{"formula": "CoIr", "sg": "I41/amd", "xc": "DFT-r2SCAN", "total magnetic moment per atom [μB/atom]": 0.94}
{"formula": "Mn2CoIn", "sg": "F-43m", "case": "-1.5% biaxial strain in the (111) plane", "measured": "unstrained Mn2CoIn (F-43m): saturation moment per atom 0.475 μB (polycrystal, 5 K, SQUID)", "xc": "HISS", "remark": "not the ground state", "total magnetic moment per atom [μB/atom]": 2.72}
{"formula": "Fe4N3", "sg": "I4/mmm", "case": "alternating spin-up and spin-down (100) planes", "xc": "DFT-HSE06", "total magnetic moment per atom [μB/atom]": 0.00}
{"formula": "BaV3NS4", "sg": "C2/m", "xc": "DFT-r2SCAN", "total magnetic moment per atom [μB/atom]": 0.00}
{"formula": "ZrV2S4Se2", "sg": "P-3m1", "case": "-1.5% equibiaxial strain in (0001)", "xc": "rVV10", "total magnetic moment per atom [μB/atom]": 0.22}
{"formula": "La5Ge2Te2", "sg": "Cmce", "xc": "r²SCAN+rVV10", "total magnetic moment per atom [μB/atom]": 0.00}
{"formula": "CoNi4", "sg": "R-3m", "case": "+2.4% [0001] uniaxial strain", "xc": "r²SCAN-L", "total magnetic moment per atom [μB/atom]": 0.87}
{"formula": "Ba2FePtO6", "sg": "Fm-3m", "case": "+0.8% equibiaxial strain in (110)", "xc": "DFT-PBEsol", "total magnetic moment per atom [μB/atom]": 0.53}
{"formula": "YMg2Ti3S8", "sg": "R-3m", "xc": "DFT-r2SCAN", "total magnetic moment per atom [μB/atom]": 0.00}
{"formula": "La2CeBr6", "sg": "C2/m", "xc": "r²SCAN+rVV10", "total magnetic moment per atom [μB/atom]": 0.44}
{"formula": "FePd6Pt3", "sg": "P21/m", "xc": "DFT-r2SCAN", "total magnetic moment per atom [μB/atom]": 0.62}
{"formula": "BiMoO4", "sg": "Cmcm", "xc": "vdW-DF3-opt2", "total magnetic moment per atom [μB/atom]": 0.00}
{"formula": "CaLa7Y4", "sg": "P-1", "xc": "DFT-r2SCAN", "total magnetic moment per atom [μB/atom]": 0.00}
{"formula": "CrNiRh4Ga2", "sg": "P4/mmm", "xc": "DFT-r2SCAN", "total magnetic moment per atom [μB/atom]": 0.59}
{"formula": "Fe3Si2O8", "sg": "P21/c", "xc": "r²SCANh", "total magnetic moment per atom [μB/atom]": 0.00}
{"formula": "Ti3Te", "sg": "I-4", "xc": "DFT-r2SCAN", "total magnetic moment per atom [μB/atom]": 0.04}
{"formula": "CuMnTeSe", "sg": "R3m", "xc": "r²SCAN+rVV10", "total magnetic moment per atom [μB/atom]": 0.00}
{"formula": "Ce2CuO2Se2", "sg": "P42/nmc", "xc": "DFT-r2SCAN", "total magnetic moment per atom [μB/atom]": 0.14}
{"formula": "Cs2LiPO4", "sg": "Cmc21", "xc": "DFT-r2SCAN", "total magnetic moment per atom [μB/atom]": 0.00}
{"formula": "La2NiN3", "sg": "Immm", "xc": "DFT-r2SCAN", "total magnetic moment per atom [μB/atom]": 0.17}
{"formula": "YMn3Pd12", "sg": "P4/mmm", "xc": "DFT-r2SCAN", "total magnetic moment per atom [μB/atom]": 0.00}
{"formula": "PdCoSn", "sg": "P4/nmm", "xc": "SOGGA", "total magnetic moment per atom [μB/atom]": 0.29}
{"formula": "AlHf2TaN4", "sg": "P63mc", "xc": "DFT-r2SCAN", "total magnetic moment per atom [μB/atom]": 0.00}
{"formula": "C2H7O8P2Yb", "sg": "P-1", "xc": "r²SCAN+rVV10", "total magnetic moment per atom [μB/atom]": 0.05}
{"formula": "Bi6WO12", "sg": "R-3", "xc": "r²SCAN+rVV10", "total magnetic moment per atom [μB/atom]": 0.00}
{"formula": "C4H9FeN2O2S", "sg": "C2/m", "xc": "r²SCAN+rVV10", "total magnetic moment per atom [μB/atom]": 0.00}
{"formula": "AlB2-type CrB2", "sg": "P6/mmm", "case": "(0001) biaxial strain, ε_∥ = +2%, ε_⊥ = 0", "xc": "DFT-PBEsol", "total magnetic moment per atom [μB/atom]": 0.23}
{"formula": "VO(AsO4)·2H2O", "sg": "Pc", "xc": "r²SCAN+D4", "total magnetic moment per atom [μB/atom]": 0.00}
{"formula": "SrMnO(BO3)", "sg": "Pnma", "xc": "r²SCAN+U", "total magnetic moment per atom [μB/atom]": 0.57}
{"formula": "Cs2NpBr2Cl4", "sg": "I4/mmm", "xc": "r²SCAN+rVV10", "total magnetic moment per atom [μB/atom]": 0.33}
{"formula": "Na2Gd2Ti3O10", "sg": "I4/mmm", "xc": "DFT-r2SCAN", "total magnetic moment per atom [μB/atom]": 0.00}
{"formula": "CrNbCN", "sg": "P4/mmm", "case": "(001) biaxial strain, ε_∥ = +2.4%, ε_⊥ = 0", "xc": "DFT-PBEsol", "total magnetic moment per atom [μB/atom]": 0.00}